(0001) Ti2TaC2Bi surface in P6_3/mmc, no. 194
functional: r2SCAN
work function: 4.79 eV

MnB4 in Immm, no. 71, under biaxial strain of -2.4% in the (100) plane
functional: PBEsol
longest distance from B to its first shell of neighbours: 2.153 Å
strain normal to the (100) plane: 1.142 %

rhombohedral BiAlO3, +6.75% [1-100]/[11-20] shear strain
functional: PBEsol
lowest optical phonon at the zone centre (negative if imaginary): 76.58 cm⁻¹
mean electronic relative permittivity: 6.234
long-wavelength refractive index (mean over directions): 2.497

Li2In2SiS6 in Cc
functional: r2SCAN
mean electron effective mass: 0.45 m_e

NpGa2 in P6/mmm, no. 191
functional: r2SCAN
energy above hull: 0.0 meV/atom
cohesive energy: 3.89 eV/atom
density: 9.59 g/cm³
formation energy with spin-orbit coupling: -0.508 eV/atom

Co2RhTe6 in C2/m
functional: r2SCAN
reflectance (450 nm): 50 %
reflectance (550 nm): 55 %
reflectance (633 nm): 55 %
reflectance (650 nm): 55 %

AgBC4N4 in P-43m, no. 215
functional: HSE06
theoretical least direct gap: 6.04 eV
theoretical band gap with spin-orbit coupling: 5.79 eV

Ba2AlNbO6 in Fm-3m, no. 225
functional: HSE06+BSE
binding energy of the lowest direct exciton: 0.795 eV
refractive index at 589 nm with excitons: 2.250

pseudobrookite Fe2TiO5
functional: GW (G₀W₀@r2SCAN)
theoretical least direct gap: 2.87 eV
theoretical band gap with spin-orbit coupling: 2.84 eV
quasiparticle weight at valence top: 0.70
quasiparticle weight at conduction bottom: 0.63
expt.: band gap 2.2 eV; Fe2TiO5 (alloy, Cmcm): smallest direct gap 2.16 eV (diffuse reflectance)

SrSb2B4O12 in C2/c, no. 15
functional: r2SCAN
elastic constant (C44): 53.7 GPa
elastic constant (C55): 54.5 GPa
elastic constant (C66): 58.7 GPa
elastic constant (C15): 35.8 GPa
elastic constant (C25): -11.5 GPa
elastic constant (C35): -22.2 GPa

Ba2PdO3 in Immm, no. 71
functional: r2SCAN
mean Bader basin volume (Ba): 23.3 Å³
mean Bader basin volume (Pd): 17.2 Å³
mean Bader basin volume (O): 13.7 Å³

C14H17N3O3 in P-1, no. 2
functional: r2SCAN+rVV10 shifted to the HSE06 gap
refractive index at 589 nm (at 33° from b): 1.59
refractive index at 589 nm (at 23° from a): 1.89
refractive index at 589 nm (at 54° from c): 2.16

Sr3Mn2AlO9 in P-3m1, no. 164
functional: r2SCAN+U
electrons per atom (filled shells, Mn 3d): 4.8
band centre from the Fermi level (filled shells, Mn 3d): -4.05 eV
electrons per atom (filled shells, Al 3p): 0.6
band centre from the Fermi level (filled shells, Al 3p): -4.16 eV
electrons per atom (filled shells, O 2p): 5.1
band centre from the Fermi level (filled shells, O 2p): -2.33 eV

Ta3O7F in Cmmm, no. 65
functional: r2SCAN
energy above hull: 62 meV/atom
cohesive energy: 7.16 eV/atom
density: 8.36 g/cm³
formation energy with spin-orbit coupling: -3.094 eV/atom

ScNiIrSi2 in I-4m2, no. 119
functional: r2SCAN
mean Bader charge (Sc): 1.64 e
mean Bader charge (Ni): -0.29 e
mean Bader charge (Ir): -2.16 e
mean Bader charge (Si): 0.41 e

P63/mmc Er(0001) on Ia-3 Gd2O3(110)
functional: r2SCAN+rVV10 with HSE06 band edges
remark: this method failed a lab check: a barrier's change between two metals on one substrate; 4f levels left out
electron barrier: 0.81 eV
hole barrier: 4.58 eV